compound, space group, case, method, remark, bulk modulus B0 [GPa], observed
ordered AlAs0.5P0.5, I-42d, -, DFT-r2SCAN, -, 83, -
Zr2NiIn5, P4_2/mnm, -, DFT-r2SCAN, -, 91, -
CdSb2, P-3m1, -, r²SCAN+rVV10, -, 49, -
TiPtIn2, Cmcm, -, DFT-r2SCAN, -, 98, -
Ca2Ir2InSn3, Cm, -, DFT-r2SCAN, -, 84, -
FeOCl, Pmmn, -, "r²SCAN+U+rVV10, under hydrostatic pressure", -, 31, "bulk modulus = 45 GPa (FeOCl type, 6 K, XRD equation of state)"
ordered In0.5Al0.5S, P-1, -, PET-OMat-S (machine-learned potential), -, 15, -
CsNa2Bi, Fm-3m, on the lattice of CsNa2Sb, DFT-PBEsol, -, 21, -
B3AlNP3, Amm2, -, DFT-PBEsol, -, 163, -
Hf2Ni2Cu, Immm, -, DFT-r2SCAN, -, 166, -
Sc2Pd3Sn2, R3m, -, DFT-r2SCAN, -, 117, -
gamma-orthorhombic B, -, -, DFT-r2SCAN, -, 227, bulk modulus = 227 GPa (γ (orthorhombic))
NbWMo2, F-43m, -, MACE-MPA-0 (machine-learned potential), -, 312, -
TiAl7, Fm-3m, -, DFT-r2SCAN, -, 102, -
NiCuAl, Cmcm, -, SevenNet-l3i5 (machine-learned potential), doubtful: it relaxed to a cell whose proportions differ from the given one's by over 8%, 150, -
Y3ScZn, Cmcm, -, DFT-r2SCAN, -, 50, -
ScIn2N3, Cmc2_1, -, DFT-PBEsol, -, 140, -
MgRu2O6, P-31m, -, DFT-r2SCAN, -, 127, -
MgO, -, -, HSE06+D3, -, 181, bulk modulus = 160 GPa (cubic)
PtGe4, Ccce, -, DFT-r2SCAN, -, 96, -
ordered Mg0.5Cd0.5Te0.25S0.75, Cm, -, DFT-PBEsol, -, 52, -
Na4Zn3S5, Pnma, -, DFT-r2SCAN, -, 46, -
Hf3Ti4TaN8, R-3m, -, DFT-r2SCAN, -, 285, -
CrCoRu, P2_1/m, -, DFT-r2SCAN, -, 167, -